DFT results

Sb2(SO4)3 in R-3, no. 148 | r2SCAN shifted to the HSE06 gap | onset of direct absorption at 1 per μm 5.84 eV | theoretical onset above band gap 0.06 eV | onset of direct absorption at 10 per μm 5.99 eV | direct absorption at 589 nm 0.00 per μm | efficiency of an ideal solar cell 0.5 μm thick by direct absorption 0.0 %
Sc2PdSe in Cmcm, no. 63 | r²SCAN | wavelength (dip in reflectance) 550 nm | reflectance (dip in reflectance) 33 %
MgO2 in Pa-3, no. 205 | r²SCAN | lowest optical phonon at the zone centre (negative if imaginary) 227.2 cm⁻¹ | mean electronic relative permittivity 2.849 | long-wavelength refractive index (mean over directions) 1.688 | birefringence (extraordinary less ordinary index) 0.000
cubic CaZrO3 in Pm-3m | optB88-vdW | volume 14.0 Å³/atom; vs experiment: volume 12.99 Å³/atom (diffraction)
W2MoSe6 in P-6m2, no. 187, H_i center, in the growth regime where the defect forms most readily | r2SCAN+rVV10 with HSE06 band edges | formation energy with Fermi level at valence band top (charge +1) 0.89 eV | formation energy with Fermi level at valence band top (charge 0) 2.06 eV | formation energy with Fermi level at valence band top (charge -1) 3.54 eV
Cu2SnS3 in Cc, Ni substituting for Cu (site 2 of 2), 1 in 12 | HSE | substitution energy -0.15 eV
amorphous Si81B19 oxynitride with 50% N | r²SCAN (remark: a learned potential made the glass) | static dielectric constant 5.514
BaMg2Ag in R3m, no. 160 | r²SCAN | site moments (Ba) 0.04 μB
RbScCl3 in P63/mmc, no. 194 | HSEsol | theoretical least direct gap 1.57 eV | density 2.93 g/cm³ | energy above competing phases 18 meV/atom
Ba(NO3)Cl in Pnma, no. 62, S_Cl center, atomic chemical potentials pinned by the products of host decomposition | r2SCAN with HSE06 band edges | formation energy with Fermi level in mid gap 8.89 eV
Sc3NiIr2Sn3 in P-62m, no. 189, 193Ir Mössbauer effect | r²SCAN | isomer shift against Ir metal (Ir) 0.44 mm/s
LaRh3Sn2 in P6mm, no. 183 | r²SCAN | field gradient Vzz (Sn) -17.9 ×10²¹ V/m² | field gradient's asymmetry (Sn) 0.00
zinc-blende GaAs in F-43m, no. 216, Te_As-S_As complex | HSE | net spin moment (charge +2) 0 μB
BiCuNiO4 in Imma, no. 74 | r2SCAN+U | net moment 0.00 μB/atom
Hf2TaAl in P4/mmm, no. 123 | r²SCAN | reflectance (450 nm) 55 % | reflectance (550 nm) 54 % | reflectance (633 nm) 55 % | reflectance (650 nm) 56 %
Sn0.939Si0.061Se2 in P-3m1, random alloy | r2SCAN+rVV10 | mixing energy 6.2 meV/atom | interaction parameter 0.326 eV per shared site | density 5.76 g/cm³ | volume above Vegard's law 0.2 %